[r2SCAN+rVV10] monoclinic Zn3Al2Te6 (zinc aluminum telluride) in C2, monoclinic: V/N = 29.5 Å3/atom
[r²SCAN] huntite-type B4O12Sc3Y: band center of the strongest IR absorption = 1243 cm^-1, IR intensity of the most intense mode = 10613 km/mol, total integrated IR intensity = 21634 km/mol, maximum polar-mode LO frequency ωLO = 1420 cm^-1
[r2SCAN with HSE06's shift] amorphous Al0.75Hf0.25O1.349N0.184 (remark: a learned potential made the glass): calculated Tauc optical gap = 4.909 eV, refractive index at a wavelength of 633 nm = 1.863
[HSE06] rhombohedral carbonyl sulfide in R3m, rhombohedral: high-frequency dielectric constant ε∞ = 2.51, refr. index = 1.58, birefringence = 0.371, electronic zero-frequency reflectivity R(0) = 0.051, electronic polarizability = 4.85 Å³ per formula unit [lab value: COS (R3m): refractive index = 1.574 (film, at 670 nm, 50 K, two-angle laser interferometry)]
[HSE06] hexagonal Sr3BiN (strontium bismuth nitride) in P63/mmc, hexagonal: high-frequency dielectric constant ε∞ = 8.90, refr. index = 2.98, birefringence = 0.171, electronic zero-frequency reflectivity R(0) = 0.248, electronic polarizability = 25.2 Å³ per formula unit
[r²SCAN] orthorhombic V7Ru5 intermetallic in Cmmm, orthorhombic: V/N = 13.3 Å3/atom
[r2SCAN with HSE06 band edges] rhombohedral BCoO3 in R-3c, rhombohedral, Cl(O), in equilibrium with the host's decomposition products: defect formation energy E^f for a mid-gap Fermi level = 4.64 eV
[r2SCAN+rVV10 with HSE06 band edges] monoclinic Ba3As14 (barium arsenide) in P21/c, monoclinic, N(As), at (0.39, 0.56, 0.82), Wyckoff 4e, for the growth condition that minimizes the defect's E_f (remark: further charges may be stable): defect formation energy at the valence band maximum (q = 0) = 1.79 eV
[r2SCAN+U] monoclinic BaCo3O14P4 in P21/c, monoclinic, at T = 300 K: force from third-order IFCs as % of that from second-order IFCs at classical thermal displacements = 13, percent of heat-carrying phonon scattering due to four-phonon processes = 6, tunnelling contribution as a percentage of thermal conductivity = 16
[r²SCAN] tetragonal FeCo2Al4 intermetallic in I4/mmm, tetragonal: Curie temperature (Tc) = 700 K, MFA critical temperature Tc = 916 K, Weiss temperature = -924 K, magnon energy bandwidth = 748 meV
[r²SCAN] hexagonal Fe3Co4B3 (iron cobalt boride) in P63mc, hexagonal: G = 111 GPa, modulus of elasticity in tension = 284 GPa
[r2SCAN+SOC] C18H20Cu2I2N2O4S2 in P-1: spin splitting ΔEVB = 0.00 meV, spin-splitting parameter α of the valence band = 0.00 eV Å, conduction-band spin splitting = 0.00 meV, spin-splitting strength α in the conduction band = 0.00 eV Å
[r²SCAN] orthorhombic GeSiSr2 in Amm2, orthorhombic: orbital-resolved DOS at EF for Sr 4d (eV⁻¹ per Sr atom) = 0.31, orbital-resolved DOS at EF for Ge 4s (eV⁻¹ per Ge atom) = 0.025, orbital-resolved DOS at EF for Ge 4p (eV⁻¹ per Ge atom) = 0.14, orbital-resolved DOS at EF for Si 3p (eV⁻¹ per Si atom) = 0.14
[rev-vdW-DF2] monoclinic titanium tritelluride in P21/m, monoclinic: electronic density of states near the Fermi level (within about 0.2 eV) = 0.399 states/eV per atom
[r2SCAN+rVV10] amorphous 29.5In2O3–25.6Ga2O3–45ZnO (mol%) (remark: a learned potential made the glass): Cahill-Pohl lower limit to the thermal conductivity at 300 K = 0.95 W/m·K, high-temperature limit of the Cahill-Pohl minimum thermal conductivity = 1.1 W/m·K, vL = 5.15 km/s, transverse speed of sound = 2.58 km/s
[r²SCAN] tetragonal CaPdAl3 intermetallic in I4mm, tetragonal: Vzz(Ca) = 1.83 ×10²¹ V/m², asymmetry parameter of the electric field gradient at Ca = 0.00, abs(CQ) for Ca = 1.80 MHz, highest Ca NQR frequency = 0.386 MHz, Vzz(Pd) = -1.33 ×10²¹ V/m², asymmetry parameter of the electric field gradient at Pd = 0.00